CsScNpSe5 in Cmcm was studied in r²SCAN+rVV10, where its net moment equals 0.4 μB/atom.
SrMg2O3 in Immm was studied in RPA@r²SCAN, where its energy of formation equals -3.0 eV/atom.
Within MS0, carbon diselenide in P-3m1 is found to have a density of states within about 0.2 eV of the Fermi level of 0.591 states/eV per atom and a mean Fermi velocity of 6.245 10⁵ m/s.
Within HSE06, diffusion of O-site Cl via O vacancies in yttrium sesquioxide (bixbyite, 3+ charge state) (remark: this method missed its lab check) is found to have a migration barrier (in all three dimensions) of 1.76 eV.
Y2ScAu2 in P4/mbm was studied in r2SCAN, where its net moment equals 0.3 μB/atom.
SrYIn6 in P4/mmm was studied in r2SCAN, where its shear modulus equals 26.5 GPa, its Young's modulus equals 67.0 GPa, its Poisson ratio equals 0.26, its density equals 6.87 g/cm³, its hydrostatic bulk modulus equals 47.2 GPa and its universal anisotropy index equals 0.13.
Ra2ScO3Cl in P4/nmm was studied in r2SCAN, where its quadrupole coupling size (Cl) equals 3.43 MHz and its highest NQR line (Cl) equals 1.71 MHz.
substitutional N on the Si site at the PtSi(110)/Si(111) interface (1.3×10¹⁴ per cm²) was studied in HSE06 (remark: another sort of site lies lower; an idealized interface; the same calculation in r2SCAN failed its lab check), where its energy relative to the main interface site (in place of Si, in the third atomic layer of Si) equals 1.35 eV, its energy relative to the main interface site (in place of Si, in the first atomic layer of PtSi) equals 0.00 eV, its energy relative to the main interface site (in place of Pt, in the second atomic layer of PtSi) equals -1.10 eV and its energy relative to the main interface site (in place of Si, in the interior of PtSi) equals 3.63 eV.
Within r2SCAN, Tl2AlCl9 in C222_1 is found to have a density of 3.30 g/cm³, an energy above competing phases of 30 meV/atom and a cohesive energy of 2.77 eV/atom.
Within SG4, HgGaSbTe in R3m is found to have an elastic constant C44 of 18.82 GPa, a Poisson's ratio (Hill average) of 0.306, a longitudinal speed of sound in a polycrystal of 3.266 km/s, a transverse speed of sound in a polycrystal of 1.726 km/s and an elastic Debye temperature of 182.4 K.
SrPbHgO2Cl2 in Cm was studied in r2SCAN, where its energy above hull equals 0.0 meV/atom, its cohesive energy equals 3.67 eV/atom, its density equals 6.43 g/cm³ and its formation energy with spin-orbit coupling equals -1.720 eV/atom.
Within r²SCAN+rVV10 shifted to the HSE06 gap, Rb2LiAsS4 in Fddd is found to have a refractive index at 589 nm (along a) of 2.02, a refractive index at 589 nm (along b) of 2.03 and a refractive index at 589 nm (along c) of 2.00.
Sn2SbTe in R-3m was studied in r²SCAN+rVV10, where its states at the Fermi level per eV per atom of its element (Sn 5s) equals 0.21, its states at the Fermi level per eV per atom of its element (Sn 5p) equals 0.25, its states at the Fermi level per eV per atom of its element (Sb 5s) equals 0.021, its states at the Fermi level per eV per atom of its element (Sb 5p) equals 0.64, its states at the Fermi level per eV per atom of its element (Te 5s) equals 0.021 and its states at the Fermi level per eV per atom of its element (Te 5p) equals 0.58.
Within r2SCAN, Cu2Au3Zn4 in C2/m is found to have a volume of 15 Å³/atom.
Within HSE06, ordered RbZnAs0.5Sb0.5 in P-6m2 is found to have an energy of formation of -0.5 eV/atom.
CeU3Pu2N6 in C2/m was studied in HSE06, where its calculated band gap equals 0.0 eV.
Within r2SCAN, AgSc2AsSe2 in I-4m2 (+2% uniaxial strain along [100]) is found to have a lowest optical phonon at the zone centre (negative if imaginary) of 29.59 cm⁻¹, a mean electronic relative permittivity of 6.902 and a long-wavelength refractive index (mean over directions) of 2.627.
Sr4BiSbBr2 in P2/m was studied in r²SCAN+rVV10, where its volume equals 37 Å³/atom.
Within r2SCAN, CaScPt2Ga4 in Amm2 is found to have a field gradient Vzz (Ca) of -2.64 ×10²¹ V/m², a field gradient's asymmetry (Ca) of 0.99, a quadrupole coupling size (Ca) of 2.61 MHz, a highest NQR line (Ca) of 0.500 MHz, a field gradient Vzz (Sc) of 3.09 ×10²¹ V/m² and a field gradient's asymmetry (Sc) of 0.94.
lead tetraborate in Pmn2_1 was studied in r2SCAN (remark: signs depend on the cell's orientation), where its ions' part of the Pockels coefficient (r13) equals 2.00 pm/V, its ions' part of the Pockels coefficient (r33) equals 3.02 pm/V, its ions' part of the Pockels coefficient (r42) equals 1.76 pm/V, its ions' part of the Pockels coefficient (r23) equals 1.46 pm/V and its ions' part of the Pockels coefficient (r51) equals 0.75 pm/V.
TcAs4(001) in Cc was studied in r2SCAN (remark: may be polar), where its surface energy equals 0.7 J/m2.
Within r2SCAN, SrCa4Mg2 in Cmmm is found to have a states at the Fermi level of 1.14 per eV per atom.
WRhB in Cmcm was studied in r2SCAN, where its elastic constant (C11) equals 386 GPa, its elastic constant (C12) equals 260 GPa, its elastic constant (C13) equals 300 GPa, its elastic constant (C22) equals 481 GPa, its elastic constant (C23) equals 176 GPa and its elastic constant (C33) equals 488 GPa.
the SnSe (100) [Pnma]/CuBSe2 (110) [I-42d] heterojunction was studied in r²SCAN+rVV10 with HSE06 band edges, where its valence offset (film less substrate) equals 0.83 eV and its conduction offset (film less substrate) equals -0.53 eV.
Ca2Zn7 in R-3m was studied in r2SCAN, where its energy of formation equals -0.3 eV/atom.
Within HISS, Pd2InF8 in C2/m is found to have a calculated band gap of 0.0 eV.
Bi12MnO20 in C2 was studied in r²SCAN+U, where its nearest neighbours (Mn–O) equals 1.75 Å and its nearest neighbours (Bi–O) equals 2.07 Å.
Within r2SCAN, MnRh5Zn6 in Immm is found to have an elastic constant (C44) of 116 GPa, an elastic constant (C55) of 43.0 GPa and an elastic constant (C66) of 110 GPa.
The point defect Cl_{F} in K3H2F in I4/mmm (1 in 9) was studied in HSE06, where its calculated widest gap near the Fermi level equals 5.040 eV and its calculated gap between filled and empty levels equals 5.040 eV.
BeH2 in P41212 was studied in HSE06, where its volume equals 8 Å³/atom. Experimentally, BeH2 (Ibam) has a volume of 8.09 Å³/atom (diffraction).
Within r2SCAN, pentavanadium octasulfide in C2/m is found to have an elastic constant (C44) of 62.0 GPa, an elastic constant (C55) of 47.2 GPa, an elastic constant (C66) of 46.7 GPa, an elastic constant (C15) of 2.5 GPa, an elastic constant (C25) of -10.3 GPa and an elastic constant (C35) of 8.2 GPa.
the V3Sb (110) [Pm-3n]/K2PtS2 (001) [Immm] interface, lattice match 3 was studied in r²SCAN+rVV10, where its shortest distance across equals 2.29 Å and its interface dipole equals 3.19 eV.